DFT results

MgO2 (Pa-3, No. 205) / r²SCAN / computed bandgap 4.69 eV [experimental value: MgO2 (Pa-3): optical gap = 4.41 eV (nanostructure, UV-Vis absorption)]
CrPtO2 (R-3m, No. 166) / HSE06 / computed bandgap 0.00 eV
ordered VFe2Ge0.5Si0.5 (P4/mmm, No. 123) / HSE06 / computed bandgap 0.00 eV
anorpiment (As2S3) (P-1, No. 2), at 2 GPa / LDA / computed bandgap 1.41 eV [experimental value: As2S3 (amorphous) at ambient pressure: optical gap = 2.27 eV]
InAl2Co6Hf3 (Immm, No. 71) / HSEsol / computed bandgap 0.00 eV
EuLuPd2 (P4/mmm) / r²SCAN / computed bandgap 0.00 eV
LaCuSnS3 (P21/m), on the lattice of YCuSnS3 / HSE06 / computed bandgap 2.02 eV
Ca2SiO4 (C2/m, No. 12) / r²SCAN / computed bandgap 4.61 eV
WTiO5 (P-1, No. 2) / r2SCANh / computed bandgap 3.50 eV
C11H12F6 (P-1, No. 2) / HSE06 / computed bandgap 4.75 eV
Ni4BP (P4/mmm, No. 123) / HSE06 / computed bandgap 0.00 eV
BeMgSe2 (I-42d, No. 122) / HSE06 / computed bandgap 3.65 eV
ordered Na0.8K0.2H (R-3m, No. 166) / r²SCAN / computed bandgap 3.98 eV
FrNa2Be6B5O15 (C2, No. 5) / HSE06 / computed bandgap 6.10 eV
WLaN3 (Pm, No. 6) / AM05 / computed bandgap 0.00 eV [experimental value: WLaN3 (R3c): band gap = 1.2 eV (powder)]
PdSe2Cl6 (P-1, No. 2), at 4 GPa / r2SCAN+D3(BJ)-ATM / computed bandgap 1.54 eV